Computed values

| Formula | Space group | Functional | HISS-predicted energy gap [eV] | Calculated smallest vertical gap relative to the band gap E$_g$, both from HISS [eV] | experiment |
|---|---|---|---|---|---|
| defect chalcopyrite CdIn$_2$Te$_4$ | I$\bar{4}$, no. 82 | HISS | 1.93 | 0.00 | band gap 1.26 eV |